First-principles data

magnesium nitride (Mg3N2) (P63/mmc) by r2SCAN shifted to the HSE06 gap -> refractive index extrapolated to infinite wavelength 2.14, electronic dielectric constant 4.56, n(589 nm) 2.25, zero-frequency electronic birefringence Δn(0) 0.135, refractive-index anisotropy at 589 nm 0.149, photon energy at which the direct absorption coefficient reaches 1 μm⁻¹ 2.56 eV; vs measured: Mg3N2 (Ia-3): refractive index = 2.3 (film, at 886 nm, spectroscopic ellipsometry)
hafnium trisulfide (HfS3) (P21/m) by r2SCAN+rVV10 -> Vzz(Hf) -2.72 ×10²¹ V/m², electric field gradient asymmetry η at the hafnium nucleus 0.05, Hf NQCC (absolute value) 221 MHz, Hf NQR frequency ν_NQR (highest line) 47.4 MHz
rocksalt sodium fluoride (Fm-3m) by rev-vdW-DF2 (remark: without LO-TO splitting) -> ω_max(Γ) 246 cm^-1; vs measured: highest zone-centre phonon = 250.5 cm⁻¹
Fr3Sb5O9 (P31m) by r2SCAN+rVV10 -> Sb 5s electron count per atom (filled states) 1.4, occupied Sb 5s band centre relative to the VBM -6.09 eV, Sb 5p electron count per atom (filled states) 1.7, occupied Sb 5p band centre relative to the VBM -3.10 eV, O 2p electron count per atom (filled states) 5.0, occupied O 2p band centre relative to the VBM -2.44 eV
Ag2Ga2Se3S (C2), point defect H_i by r2SCAN with HSE06 band edges -> trap level Et − Ev (+/-) 1.41 eV, trap depth Ec − Et (+/-) 0.24 eV
TiNbAl4 (F-43m), on the lattice of LuNbAl4 by DFT (r2SCAN) (remark: without LO-TO splitting) -> ω_max(Γ) 498 cm^-1
CuNiO2 (I4122), +3% biaxial strain in the (100) plane by hybrid DFT (HSE06) -> N(E) within ~0.2 eV of EF 0.320 states/eV per atom, strain energy Es 11.19 meV per atom, average in-plane stress (σxx + σyy)/2 (tensile > 0) 6.109 GPa
Sm3Re2O9 (P-1) by DFT (r2SCAN) -> 11 component of the elastic stiffness tensor in Voigt notation 257 GPa, 12 component of the elastic stiffness tensor in Voigt notation 102 GPa, 13 component of the elastic stiffness tensor in Voigt notation 109 GPa, 22 component of the elastic stiffness tensor in Voigt notation 197 GPa, 23 component of the elastic stiffness tensor in Voigt notation 124 GPa, 33 component of the elastic stiffness tensor in Voigt notation 253 GPa
BaYCuSeS2 (Cmcm) by DFT (r2SCAN) -> shortest Cu–S bond length 2.32 Å, shortest Cu–Se bond length 2.50 Å, shortest Y–S bond length 2.77 Å, shortest Ba–S bond length 3.22 Å
Hf2AgN (Cmcm) by Boltzmann equation in the hybrid HSE06 -> relative weight of the Wigner coherence term in κ_lat at room temperature (BTE with the HSE06 hybrid functional) 0.97 %, avg. phonon linewidth/frequency (300 K, BTE, HSE06) 0.88 %
Ni2TiIn (Fm-3m) by vdW-DF2 -> volume 15 A^3/atom
HfIn3 (I4/mmm) by DFT (r2SCAN) -> volume 22 A^3/atom
Ba2YGeTe5 (Cmc21) by r2SCAN+rVV10 -> Te 5s electron count per atom (filled states) 1.8, occupied Te 5s band center relative to the Fermi level -11.10 eV, Te 5p electron count per atom (filled states) 4.8, occupied Te 5p band center relative to the Fermi level -2.56 eV
TaSe2 (R-3m), +1.12% shear strain between [1-100] and [11-20] by HSE06+D3(BJ) -> lowest zone-centre optic mode frequency (negative when imaginary) 159.0 cm^-1
YZrPd6 (P4/mmm) by DFT (r2SCAN) -> Y 4d electron count per atom (filled states) 2.0, occupied Y 4d band center relative to the Fermi level -2.87 eV, Zr 4d electron count per atom (filled states) 2.8, occupied Zr 4d band center relative to the Fermi level -3.12 eV, Pd 4d electron count per atom (filled states) 9.3, occupied Pd 4d band center relative to the Fermi level -2.94 eV
Ti4AgBi (Cmmm) by DFT (r2SCAN) -> Ti 3d electron count per atom (filled states) 2.9, occupied Ti 3d band center relative to the Fermi level -1.35 eV, Ag 4d electron count per atom (filled states) 9.7, occupied Ag 4d band center relative to the Fermi level -5.36 eV, Bi 6s electron count per atom (filled states) 1.7, occupied Bi 6s band center relative to the Fermi level -12.16 eV
LaSc2S4 (Cmcm), (023)-oriented surface by DFT (r2SCAN) -> surface energy σ 0.7 J/m2
AlV3O9 (C2/c), point defect Mn_V, site 4e at 0 0.49 0.25 by r2SCAN with HSE06 band edges (remark: further charges may be stable) -> no. of unpaired e⁻ (charge +2) 0.00, no. of unpaired e⁻ (charge +1) 1, no. of unpaired e⁻ (charge 0) 2, no. of unpaired e⁻ (charge -1) 3
CaGe4O9 (C2), point defect V_Ge, site 4c at 0.22 0.29 0.32 by r2SCAN with HSE06 band edges (remark: further charges may be stable) -> trap level Et − Ev (-/2-) 2.95 eV, trap depth Ec − Et (-/2-) 2.21 eV, trap level Et − Ev (2-/3-) 3.17 eV, trap depth Ec − Et (2-/3-) 2.00 eV, trap level Et − Ev (3-/4-) 3.20 eV, trap depth Ec − Et (3-/4-) 1.97 eV
Ca5Au3 on an InAlAs2(001) substrate by DFT (r2SCAN) -> interface energy -0.96 J/m2
Li3PaS4 (P2/c) by DFT (r2SCAN) -> heat of formation -1.7 eV atom⁻¹
TaRuPtPd (Pmmm), neutral point defect O_i, 32-atom cell by HISS -> N(E) within ~0.4 eV of EF 0.418 states/eV per atom
CoNi2AuN (P4/mmm) by DFT (r2SCAN) -> magnetic moment per atom 0.5 μB per atom
Ba3Zn2Ga2 (C2/m) by DFT (r2SCAN) -> CIELAB lightness L* 75, CIE 1976 a* coordinate 4, CIELAB yellow-blue coordinate b* 7, CIE 1976 a,b chroma 8